Simulation summary

| Formula | Space group | Theory | Volume [Å³/atom] | experimental value |
|---|---|---|---|---|
| zinc-blende InSb | - | PET-OMAD-S+D3(BJ) (machine-learned potential) | 33.3 | volume = 34.12 Å³/atom (diffraction) |
| W9O25 | P2/m, no. 10 | HSE06 hybrid DFT | 13.7 | - |